Calculated properties

Ruddlesden-Popper Ni2K3F7 (at T = 300 K) was studied in r2SCAN+U, where its third-order force as a percentage of the second-order force for classical thermal displacements equals 23, its % of heat-carrying phonon scattering from 4ph processes equals 18 and its wave-like tunneling share of κ_L in percent equals 14.
orthorhombic Zn2Au8Ag3 in Cmmm was studied in DFT (r2SCAN), where its unscreened Drude plasma energy equals 6.37 eV, its minimum unscreened plasma energy over polarizations equals 5.60 eV, its plasmonic figure of merit −ε′/ε″ at 633 nm equals 1.6, its solar-weighted absorptance of an optically thick sample equals 23 %, its daylight transmittance of a 10 nm film equals 37 % and its hyperbolic window width equals 0.00 eV.
Within DFT (r2SCAN), monoclinic ordered Al1.5Ga0.5O3 in Pc (+2% [010] uniaxial strain) is found to have a computed E_g (direct) of 5.264 eV. Experimentally, Al1.5Ga0.5O3 (alloy, R-3c) has a band gap of 7.88 eV (film, XPS energy-loss onset).
Within PET-OMat-S (machine-learned potential), tetragonal MoNbTiSi5 in P4/mmm (remark: doubtful: it relaxed to a cell whose proportions differ from the given one's by over 8%; without LO-TO splitting) is found to have a highest-frequency Γ mode without LO–TO splitting of 316 cm^-1.
trigonal Bi2Mn2Ca in P-3m1 was studied in hybrid DFT (HSE06), where its computed energy gap equals 0.90 eV.
Within DFT (r2SCAN), Ti3WN6 in P4/nmm is found to have an E_f of -1.24 eV atom⁻¹.
Within SevenNet-l3i5 (machine-learned potential), rhombohedral TaBi2NaO6 in R3 ((10-10) plane strained biaxially by -1.5%) is found to have an atomic volume of 14.8 Å3/atom.
Within r2SCAN+U, monoclinic V3NbMn2O12 in Pm is found to have a V–O nearest-neighbor distance of 1.66 angstrom, a Nb–O nearest-neighbor distance of 1.82 angstrom and a Mn–O nearest-neighbor distance of 2.05 angstrom.
Within HSE06 + spin-orbit coupling, electrons in Sc2Se2S in C2/m is found to have a thermopower at 300 K for a doping level of 1e+18 cm⁻³ of -511 uV/K, a thermopower at 300 K for a doping level of 1e+19 cm⁻³ of -316 uV/K, a thermopower at 300 K for a doping level of 1e+20 cm⁻³ of -138 uV/K and a thermopower at 300 K for a doping level of 1e+21 cm⁻³ of -32 uV/K.
Within SevenNet-0 (machine-learned potential), SrPdAlSi2 in I-4m2 is found to have a lowest zone-centre optic mode frequency (negative when imaginary) of -49.79 cm^-1.
monoclinic KCs2AsO4 in P21/m was studied in DFT (r2SCAN), where its E_hull equals 0.0 meV/atom, its cohesive energy equals 3.93 eV atom⁻¹ and its ρ equals 4.25 g/cm³.
monoclinic C6H6ClNO2 in P21/m was studied in r2SCAN+rVV10, where its H–N nearest-neighbor distance equals 1.03 angstrom, its H–O nearest-neighbor distance equals 1.03 angstrom, its C–H nearest-neighbor distance equals 1.08 angstrom, its C–O nearest-neighbor distance equals 1.22 angstrom, its C–C nearest-neighbor distance equals 1.38 angstrom and its H–Cl nearest-neighbor distance equals 1.88 angstrom.
tetragonal NpPaLi2N4 in I-4m2 was studied in DFT (r2SCAN), where its E_hull equals 18 meV/atom, its cohesive energy equals 5.55 eV atom⁻¹, its ρ equals 8.28 g/cm³ and its energy of formation including the spin-orbit interaction equals -1.454 eV atom⁻¹.
monoclinic Ba3Sb in C2/m was studied in r2SCAN+rVV10, where its Drude plasma frequency for E ∥ a equals 0.86 eV, its ω_p (E ∥ b) equals 0.55 eV, its plasma frequency along the c axis equals 0.66 eV and its ħω_p (largest principal component) equals 0.87 eV.
orthorhombic Bi4O4TeS in Cmmm was studied in DFT (r2SCAN), where its electron effective mass equals 0.18 mₑ.
hexagonal MoTe2 (molybdenum ditelluride) in P-6m2 was studied in r2SCAN + spin-orbit coupling (remark: The undoped crystal's own electrons and holes change the coefficient by 10 μV/K or more up to 10¹⁹ per cm³ at 900 K, and the second set's often at heavier doping and lower temperature too. Those values hang on the gap, and on giving electrons and holes the same relaxation time. r2SCAN usually makes a gap too narrow. HSE06 gives these bands a gap of 1.17 eV), where its intrinsic electron or hole concentration at 600 K equals 3.6e+16 cm⁻³ and its intrinsic electron or hole concentration at 900 K equals 1.5e+18 cm⁻³.
Within HSE06 + spin-orbit coupling, tetragonal W2Ca3N6 in I4/mmm is found to have a σ_a/τ (undoped, 300 K) of 120 ×10¹⁸ per Ω m s, a σ_a/τ (undoped, 600 K) of 130 ×10¹⁸ per Ω m s and a σ_a/τ (undoped, 900 K) of 130 ×10¹⁸ per Ω m s.
tetragonal CrGeAl2 in I4/mmm (P = 20 GPa) was studied in PBEsol+DMFT, where its long-time d-shell moment in the paramagnet (maximum over sites) equals 1.268 Bohr magnetons and its maximum equal-time d-shell moment equals 2.201 Bohr magnetons.
La3WO7 in Pnma was studied in hybrid DFT (HSE06), where its static ε_r equals 26.1.
trigonal VIn2Te4 in P-3m1 (at T = 600 K) was studied in r2SCAN+rVV10, where its median group speed of heat-carrying modes in the direction of poorest heat conduction equals 0.72 km/s and its median lifetime of heat-carrying phonons along the direction of lowest thermal conductivity equals 39 ps.
Within hybrid DFT (HSE06), monoclinic MgCd2S3 in Cc is found to have a computed E_g (direct) of 2.740 eV.
Within a learned potential, on a structure that the potential relaxed and DFT didn't, GaTi5O3 in R3m is found to have a mean atomic volume of the structure optimised with a machine-learned potential and not with DFT of 12.34 Å3/atom, a MLFF formation energy E_form of the MLFF-optimised structure without DFT re-optimisation of -1.866 eV atom⁻¹ and a machine-learned force field energy above the hull of competing phases (MLFF-optimised geometry, not optimised by DFT) of 151 meV/atom.
CaMg3In2 in C2/m was studied in DFT (r2SCAN), where its hyperbolic window width equals 0.00 eV and its average interband ε₂ between 800 and 2500 nm equals 49.
Within hybrid DFT (HSE06), SmCo(SeO3)2Cl in P-1 (remark: 4f levels left out) is found to have a computed E_g (direct) of 4.72 eV.